First-principles data

compound & symmetry & system & expt. & functional & remark & result \\
\hline
AgYF$_{4}$ & I4$_{1}$md, tetragonal & - & - & DFT-r2SCAN & - & m$_{e}$* 0.65 m₀ \\
Fe$_{5}$CaSr$_{4}$O$_{15}$ & P4/m, tetragonal & - & - & DFT-r2SCAN & - & shear modulus G 104 GPa; Young's modulus E 255 GPa \\
C$_{17}$H$_{19}$NO$_{2}$S & Cc, monoclinic & - & - & r2SCAN+rVV10 shifted to the HSE06 gap & - & refractive index extrapolated to infinite wavelength 1.80; ε$_{∞}$ 3.24; real refractive index (589 nm) 1.87; optical birefringence (λ → ∞) 0.289; birefringence at a wavelength of 589 nm 0.389; Abbe number V$_{d}$ 13 \\
CuBe2GaSe4 & I-42m & - & - & DFT-HSE06 & - & calculated minimum vertical gap between the valence and conduction bands 2.82 eV \\
PtF$_{4}$ & Cmce, orthorhombic & - & PtF4 (Fdd2): density 7.08 g/cm³, formation enthalpy -681.2 kJ/mol (at 298 K, by solution calorimetry) & r2SCAN+rVV10 & - & formation energy relative to the convex hull 73 meV atom⁻¹; E$_{coh}$ per atom 3.32 eV atom⁻¹; volumetric mass density 7.71 g/cm³; ΔH$_{f}$ (incl. SOC) -1.418 eV atom⁻¹ \\
Zr$_{3}$HfC$_{4}$ & Pm-3m, cubic & - & - & DFT-r2SCAN & - & mean onsite force constant of the hafnium atoms 265 N/m; mean onsite force constant of the zirconium atoms 283 N/m; mean onsite force constant of the carbon atoms 207 N/m \\
B2DyIr2 & Fddd & - & - & DFT-r2SCAN & - & average Bader charge of Dy 1.78 e; average Bader charge of Ir -0.98 e; average Bader charge of B 0.09 e \\
Sr2PtSbO6 & C2/m & - & - & DFT-r2SCAN & - & average spin moment per Pt atom including induced moments 0.84 μB \\
HfNbCN & R3m & - & - & DFT-r2SCAN & - & 5d orbital population per Hf atom (occupied states) 2.5; barycentre of the filled part of the Hf 5d band referenced to the Fermi energy -4.60 eV; 4d orbital population per Nb atom (occupied states) 3.6; barycentre of the filled part of the Nb 4d band referenced to the Fermi energy -4.10 eV; 2p orbital population per C atom (occupied states) 3.3; barycentre of the filled part of the C 2p band referenced to the Fermi energy -4.33 eV \\
InFe$_{2}$Hf & P4/mmm, tetragonal & in the TiFe$_{2}$In lattice & - & DFT-PBEsol & - & local orbital moment on the most magnetic species 0.024 μB \\
MnGa & P213 & at 15 GPa & - & PBEsol+SOC & - & density of states N(E) averaged over approximately E$_{F}$ ± 0.2 eV 0.885 states/eV per atom; largest atomic spin magnetic moment 2.149 μB; magnitude of the largest atomic orbital magnetic moment 0.021 μB \\
Ni$_{20}$Mg$_{3}$B$_{6}$ & Fm-3m, cubic & neutral Ni-site vacancy, 32f (0.39, 0.39, 0.39), under nickel-rich growth conditions & - & DFT-r2SCAN & - & defect formation enthalpy ΔH$_{f}$ 1.43 eV \\
TiTe & I4$_{1}$md, tetragonal & - & - & DFT-r2SCAN & - & real part of the relative permittivity at 633 nm 7.7; imaginary dielectric function ε$_{2}$(633 nm) 12 \\
RuAsO$_{4}$ & I4$_{1}$md, tetragonal & - & - & DFT-r2SCAN & - & shear modulus G 111 GPa; Young's modulus E 287 GPa; Poisson's ratio 0.29; volumetric mass density 6.58 g/cm³; bulk modulus 223 GPa; elastic anisotropy (universal index) 3.1 \\
InNaBr$_{4}$ & P2$_{1}$2$_{1}$2$_{1}$, orthorhombic & - & - & r2SCAN+rVV10 shifted to the HSE06 gap & - & refractive index extrapolated to infinite wavelength 1.85; ε$_{∞}$ 3.41; real refractive index (589 nm) 1.90; optical birefringence (λ → ∞) 0.028; birefringence at a wavelength of 589 nm 0.032; Abbe number V$_{d}$ 23 \\
SrMg2SbBi & P3m1 & - & - & TM & - & m$_{e}$* 0.30 m₀ \\
AlInO$_{3}$ & P6$_{3}$/mmc, hexagonal & In-site Sn, optimal growth conditions for forming the defect & - & r2SCAN with HSE06 band edges & further charges may be stable & formation energy (E$_{F}$ = E$_{g}$/2) -0.85 eV \\
zinc blende AlP & - & - & zone-centre TO phonon 54.5 meV (zincblende) & DFT-PBEsol & without LO-TO splitting & highest phonon wavenumber at q = 0 (without LO–TO splitting) 434 1/cm \\
U2PuO6 & Immm & - & - & r2SCAN+U & - & formation energy relative to the convex hull 5 meV atom⁻¹; volumetric mass density 11.15 g/cm³ \\
La2MgSn & P4/mmm & - & - & DFT-r2SCAN & - & B$_{0}$ 46 GPa \\
SrAuF5 & P-1 & - & - & SevenNet-0 (machine-learned potential) & - & B$_{0}$ 19 GPa \\
Pb$_{4}$SeBr$_{6}$ & Imm2, orthorhombic & - & density 6.84 g/cm³ (orthorhombic, experimental, not from X-rays) & r2SCAN+rVV10 & - & volumetric mass density 6.84 g/cm³ \\
SnIn$_{2}$S & I-42d, tetragonal & +1.5% (001) biaxial strain & - & DFT-r2SCAN & - & lowest zone-centre optic mode frequency (negative when imaginary) 43.43 1/cm \\
C$_{8}$H$_{10}$N$_{4}$NiO$_{6}$ & P2$_{1}$/c, monoclinic & - & - & r2SCAN+rVV10 & - & NN O–H separation 0.99 Å; NN N–H separation 1.02 Å; NN C–H separation 1.08 Å; NN C–O separation 1.25 Å; closest N–N contact distance 1.33 Å; NN C–N separation 1.34 Å \\
C13H13NO3 & P21 & - & - & r2SCAN+rVV10 & - & heat of formation -0.18 eV atom⁻¹ \\
amorphous Fe41Co28B19P12 & - & - & - & DFT-r2SCAN & a learned potential made the glass & harmonic specific heat at 100 K 0.232 J/g·K; harmonic specific heat at 150 K 0.335 J/g·K; harmonic specific heat at 200 K 0.400 J/g·K; harmonic specific heat at 250 K 0.441 J/g·K; harmonic specific heat at room temperature 0.469 J/g·K; harmonic specific heat at 400 K 0.502 J/g·K \\
Pt2SSe3 & P3m1 & Br substituting for Se (site 1 of 3), 8.33% Br & - & r2SCAN+rVV10 & - & density of states N(E) averaged over approximately E$_{F}$ ± 0.4 eV 0.289 states/eV per atom \\
BaTeF & C2/m, monoclinic & - & - & r2SCAN+rVV10 & - & electron effective mass at 14° from the normal to the ab plane 1.6 m₀; electron effective mass m$_{e}$* along the b direction 3.2 m₀; electron effective mass at 14° from the a axis 4.4 m₀ \\
CuPt$_{7}$ & Fm-3m, cubic & - & - & DFT-r2SCAN & - & one-dimensional r.m.s. amplitude of vibration of platinum atoms at 0 K 0.029 Å; one-dimensional r.m.s. amplitude of vibration of copper atoms at 0 K 0.045 Å \\
Al$_{2}$AuCuTe$_{4}$ & I-4, tetragonal & - & - & r2SCAN+rVV10 & - & one-dimensional r.m.s. amplitude of vibration of copper atoms at 298 K 0.137 Å; one-dimensional r.m.s. amplitude of vibration of gold atoms at 298 K 0.169 Å; one-dimensional r.m.s. amplitude of vibration of aluminum atoms at 298 K 0.111 Å; one-dimensional r.m.s. amplitude of vibration of tellurium atoms at 298 K 0.110 Å \\
Pd$_{4}$Y$_{2}$P$_{3}$ & I-4m2, tetragonal & - & - & DFT-r2SCAN & - & a-axis resistivity at room temperature 46 μΩ·cm; electrical resistivity along the c axis at room temperature 810 μΩ·cm \\
w-AlN & - & under +1.5% shear between [0001] and [1-100] & - & WC & - & strain energy E$_{s}$ 0.820 meV atom⁻¹; shear stress τ 1.658 GPa \\